Q: What does evGW0 from r²SCAN give for rhombohedral ordered CsBr0.5Cl2.5 (R-3m)?
A: The minimum direct band gap (evGW0) is 5.74 eV.

Q: What does evGW0 from PBE give for triclinic Ca2NbN3 (P-1)?
A: The minimum direct band gap (evGW0) is 2.50 eV.

Task: estimate the evGW0 from PBE result for massicot (PbO).
Answer: minimum direct band gap (evGW0) 3.37 eV
As measured, PbO (P4/nmm) has a smallest direct gap of 2.84 eV (300 K, optical absorption).